Calculated properties

r2SCAN run on AgAu2Sn4 [R-3m] finished: states at Fermi level with spin-orbit coupling = 0.36 per eV per atom
r2SCAN run on orthorhombic Y2ScRuGa3Ge2 [Amm2, no. 38] finished: mean Bader basin volume (Y) = 15.5 Å³, mean Bader basin volume (Sc) = 11.9 Å³, mean Bader basin volume (Ru) = 22.4 Å³, mean Bader basin volume (Ga) = 17.6 Å³, mean Bader basin volume (Ge) = 26.3 Å³
r2SCAN run on monoclinic AgAl2O2(PO4) [C2/c, no. 15] finished: volume = 11.9 Å³/atom
r2SCAN run on K2MgSn [P63/mmc], (0001) surface finished: surface energy = 0.10 J/m2
HSE06 run on 2H-AlN, lithium substitutional on aluminum next to an oxygen substitutional on nitrogen (LiAl–ON) finished: binding energy (positive if they attract) (Fermi level at the valence band's top) = 0.49 eV, binding energy (positive if they attract) (Fermi level at mid-gap) = 2.12 eV, binding energy (positive if they attract) (Fermi level at the conduction band's bottom) = 1.20 eV, binding energy (positive if they attract) (between neutral defects) = 5.75 eV
r2SCAN run on orthorhombic TiGeO4 [Cmmm, no. 65] finished: depth of the self-trapped electron's level = 0.61 eV, electron self-trapping energy = 0.02 eV, depth of the level of an electron self-trapped on Ti = 0.61 eV
HSE06 run on cubic KTl2CrF6 [Fm-3m, no. 225] finished: sizes of the largest moments within atomic spheres (Cr) = 2.42 μB
r²SCAN+rVV10 run on orthorhombic Y3InTe6 [Cmc2_1, no. 36] finished: elastic constant (C44) = 16.2 GPa, elastic constant (C55) = 19.1 GPa, elastic constant (C66) = 17.0 GPa
r2SCAN run on rhombohedral Sc3MnRh4 [R-3m, no. 166] finished: permittivity at 633 nm (ε1) = -5.4, permittivity at 633 nm (ε2) = 15
r²SCAN with HSE06 band edges run on cubic ordered Cd0.125Zn0.875Se [F-43m, no. 216], selenium antisite on the cadmium site (SeCd) (remark: further charges may be stable) finished: emission width at 300 K (electron capture at charge +1) = 0.36 eV
vdW-DF-cx run on cubic Ir4N [Pm-3m, no. 221] finished: Poisson's ratio (Hill average) = 0.392, longitudinal speed of sound in a polycrystal = 4.676 km/s, transverse speed of sound in a polycrystal = 1.974 km/s, elastic Debye temperature = 280.8 K
LDA run on orthorhombic GaAl3PSb3 [Amm2, no. 38] (remark: doubtful: it includes the strain energy of another functional's geometry) finished: formation energy = -0.20 eV/atom
HSE06 run on Na3Ce3CrO8 [R-3m] finished: sizes of the largest moments within atomic spheres (Cr) = 2.55 μB, sizes of the largest moments within atomic spheres (Ce) = 0.62 μB
r²SCAN+rVV10 run on RbAg2BiCl6 [R3] finished: electron effective mass = 1.40 m_e
PBEsol+SOC run on Fe7Ni [R-3m] finished: density of states within about 0.2 eV of the Fermi level = 1.008 states/eV per atom, largest spin moment on one atom = 2.636 μB, largest orbital moment on one atom, in size = 0.071 μB
r2SCAN run on tetragonal CaNi4GeP2 [P4/mmm, no. 123] finished: mean Bader basin volume (Ca) = 11.8 Å³, mean Bader basin volume (Ni) = 12.4 Å³, mean Bader basin volume (Ge) = 14.4 Å³, mean Bader basin volume (P) = 17.0 Å³
r2SCAN run on orthorhombic CrCm2N4 [Pnma, no. 62] finished: electrons per atom (filled shells, N 2p) = 3.9, band centre from the valence band top (filled shells, N 2p) = -2.87 eV
r²SCAN+rVV10 shifted to the HSE06 gap run on monoclinic Nb2Te6I [P2_1/c, no. 14] finished: refractive index at long wavelengths = 3.78, electronic permittivity = 14.3, refractive index at 589 nm = 4.02, birefringence at long wavelengths = 0.530, birefringence at 589 nm = 0.549, onset of direct absorption at 1 per μm = 1.11 eV
HSE06 run on orthorhombic MoO3 [Pbcn, no. 60] finished: electronic permittivity = 4.62, lowest optical vibration at Γ = 29 cm⁻¹, highest vibration at Γ, with the longitudinal shift = 1080 cm⁻¹, largest principal Born charge of Mo = 10.18 e, largest principal refractive index = 2.39 [observed: MoO3 (Pnma): electronic permittivity = 5.7]
r2SCAN run on monoclinic Sc4CoZn [C2/c, no. 15] finished: electrons per atom (filled shells, Sc 3d) = 1.9, band centre from the Fermi level (filled shells, Sc 3d) = -1.36 eV, electrons per atom (filled shells, Co 3d) = 8.0, band centre from the Fermi level (filled shells, Co 3d) = -1.99 eV, electrons per atom (filled shells, Zn 3d) = 9.9, band centre from the Fermi level (filled shells, Zn 3d) = -7.19 eV
r2SCAN run on SrTiN2 [P4/nmm] (remark: without LO-TO splitting) finished: highest zone-center phonon = 824 cm-1
PBEsol+DMFT at 600 K with a fixed double counting, paramagnetic run on trigonal Ni2Cu [P-3m1, no. 164], double counting: fixed, kelvin: 600 finished: paramagnet's gap by DMFT = 0.0 eV, mass enhancement by DMFT = 1.90, electronic heat capacity coefficient γ by DMFT, per formula unit = 36.1 mJ/(mol K²), paramagnet's largest lasting local moment along one axis by DMFT = 0.30 μB, largest instantaneous local moment along one axis by DMFT = 1.02 μB
r²SCAN+SOC run on rhombohedral Au6TeSe6 [R-3m, no. 166] finished: formation energy = 0.14 eV/atom
r²SCAN+rVV10 run on hexagonal Sr2AgAuSb2 [P-6m2, no. 187] finished: states at the Fermi level per eV per atom of its element (Sr 4d) = 0.005, states at the Fermi level per eV per atom of its element (Ag 4d) = 0.004, states at the Fermi level per eV per atom of its element (Au 5d) = 0.007, states at the Fermi level per eV per atom of its element (Sb 5s) = 0.001, states at the Fermi level per eV per atom of its element (Sb 5p) = 0.026
PBEsol run on C15 PuNi2 [Fd-3m] finished: volume = 14.1 Å³/atom [observed: volume = 15.29 Å³/atom (diffraction)]
r2SCAN run on monoclinic Nb2VW2Mo4 [C2/m, no. 12] finished: resistivity times mean free path along worst axis = 8.88 ×10⁻¹⁶ Ω m²
r2SCAN run on HfCoNiSn [F-43m] finished: plasma frequency = 1.88 eV, rms Fermi velocity = 2.37 ×10⁵ m/s, resistivity times mean free path = 37.0 ×10⁻¹⁶ Ω m²
GW (G0W0 from r²SCAN) run on Na4SnO4 [P-1] finished: calculated band gap = 4.90 eV
r2SCAN run on tetragonal Ca2RhIr3Si4 [P-4m2, no. 115], 193Ir Mössbauer spectrum finished: mean isomer shift against Ir metal = 1.09 mm/s
r²SCAN+rVV10 run on orthorhombic KCdCl3(100) surface [Pnma, no. 62], terminated by Cl over K, from the bulk band edges finished: surface ionization energy = 7.62 eV
HLE16 run on monoclinic Li3AgI4 [Pc, no. 7] finished: electron effective mass = 0.60 m_e
revTPSS run on trigonal Na2SO3 [P-3, no. 147] finished: calculated least direct gap = 5.39 eV